{"formula": "scheelite-type CaZnF4", "xc": "a hybrid's calculation of manganese's light (HSE06 ΔSCF on r2SCAN+U's structure, scaled to measurement)", "photon energy of Mn(II) emission [eV]": 2.19}
{"formula": "Ca4 O9 Ta2", "sg": "P2_1/c", "case": "ion: Mn2+", "xc": "a hybrid's calculation of manganese's light (HSE06 ΔSCF on r2SCAN+U's structure, scaled to measurement)", "photon energy of Mn(II) emission [eV]": 1.89}